Calculated properties

LiMg2PS (space group P3m1, #156); r2SCAN meta-GGA; formation energy -1.11 eV/atom
MnClF2 (space group P4/mmm); r2SCAN meta-GGA; density 3.10 g/cm³; energy above competing phases 53 meV/atom; cohesive energy 3.86 eV/atom; states at Fermi level 0.15 per eV per atom
NaCoSi2O6 (space group Pbca); r2SCAN meta-GGA; density 3.91 g/cm³; energy above competing phases 48 meV/atom; cohesive energy 5.64 eV/atom
Cs4RbAu5 (space group P4/m, #83); DD-r2SCANH with spin-orbit coupling; computed band gap 1.52 eV
BaF2 (space group Fm-3m, #225), on the lattice of PbF2; GLLB-SC; computed band gap 12.56 eV [experiment: unstrained BaF2 (Fm-3m): band gap 10.6 eV (probably a direct gap, at 298 K, by two-photon absorption)]
AlCr3N4 (space group Pm-3m); r2SCAN meta-GGA; volume 8.8 Å³/atom
Hf4TiSi3O16 (space group Cm); r2SCAN+rVV10; density 6.90 g/cm³; cohesive energy 7.32 eV/atom
MgZn3O4 (space group Pm-3m, #221); PET-OMAD-S (machine-learned potential); transverse speed of sound in a polycrystal 3.753 km/s; elastic Debye temperature 585.6 K
GaAlSb2 (space group P-4m2, #115); DFT (PBEsol); lowest optical phonon at the zone centre (negative if imaginary) 56.79 cm⁻¹; mean lattice thermal conductivity at 300 K 32.99 W/(m K); lattice thermal conductivity across the c axis at 300 K 33.94 W/(m K); lattice thermal conductivity along the c axis at 300 K 31.10 W/(m K); mean lattice thermal conductivity at 300 K with a single isotope of each element 33.75 W/(m K)
ZrWN (space group P3m1, #156); DFT (PBEsol) (remark: doubtful); resistivity at 300 K 18.8 μΩ cm
Ga2PBi (space group I-42d, #122); DFT (PBEsol) (remark: without LO-TO splitting); highest zone-center phonon 342 cm-1
Os (space group P63/mmc); PBE+rVV10L; volume 14.2 Å³/atom [experiment: volume 13.99 Å³/atom (diffraction)]
rock-salt NaF; DFT-LDA; shear modulus (Hill average) 37.08 GPa; Young's modulus (Hill average) 92.64 GPa; elastic constant C11 134.9 GPa; elastic constant C12 24.85 GPa; elastic constant C44 28.32 GPa; highest zone-centre vibration of the computed cell 312.6 cm⁻¹ [experiment: shear modulus 31 GPa (polycrystal, 298 K), Young's modulus 77 GPa (cubic, 293 K, polycrystal average from single-crystal data), C11 97 GPa (295 K), C12 23.8 GPa (NaCl type, single crystal, 300 K), C44 28.4 GPa (300 K, ultrasonic pulse-echo)]
BaCrPa2CN4 (space group Immm, #71); r2SCAN meta-GGA; largest atomic moment 1.42 μB; magnetisation 0.14 T; size of the spin polarisation at Fermi level 24 %; lead of parallel spins over the best other order 7.4 meV per magnetic atom
fluorite-type SrCl2, +1% biaxial strain in the (001) plane; PET-OMat-S (machine-learned potential); lowest optical phonon at the zone centre (negative if imaginary) 121.7 cm⁻¹; mean lattice thermal conductivity at 300 K 1.597 W/(m K); lattice thermal conductivity across the c axis at 300 K 1.583 W/(m K); lattice thermal conductivity along the c axis at 300 K 1.624 W/(m K); mean lattice thermal conductivity at 300 K with a single isotope of each element 1.603 W/(m K) [experiment: unstrained SrCl2 (Fm-3m): thermal conductivity 2.2074 W/(m K) (ceramic, 299.01 K, hot pressed with 3 vol% TiO2, corrected for TiO2 and radiation, radial heat flow), thermal conductivity 2.3 W/(m K) (300 K)]
ScPb (space group I4_1/amd, #141); r2SCAN meta-GGA; computed band gap 0.00 eV
1T-PtTe2; r2SCAN meta-GGA; share of sunlight that a flat surface absorbs 36 %; plasmonic quality −ε1/ε2 at 633 nm 0.16; reflectance at 633 nm 64 %; transmittance of daylight through a film 10 nm thick 16 %
Cs2Ba(O2)2 (space group Fddd); r2SCAN meta-GGA; density 4.32 g/cm³; cohesive energy 3.65 eV/atom
Zr3Mo3SiP2 (space group P-62m, #189); r2SCAN meta-GGA; density 7.40 g/cm³; energy above competing phases 13 meV/atom; cohesive energy 6.00 eV/atom; states at Fermi level 0.54 per eV per atom
LuAgSe2 (space group P212121); r2SCAN+rVV10; formation energy -1.35 eV/atom
BaY2ZnO5 (space group Pnma, #62); r2SCAN meta-GGA; formation energy -3.16 eV/atom
Hf3Si (space group Pm-3m, #221); DFT (PBE); density 11.99 g/cm³; energy above competing phases 280 meV/atom; cohesive energy 6.22 eV/atom; states at Fermi level 0.72 per eV per atom
MgZnO2 (space group R-3m, #166); LDA+U; lowest optical phonon at the zone centre (negative if imaginary) 184.7 cm⁻¹
NbCoB (space group Pnma, #62); r2SCAN meta-GGA; density 8.30 g/cm³; energy above competing phases 47 meV/atom; cohesive energy 6.30 eV/atom; states at Fermi level 0.67 per eV per atom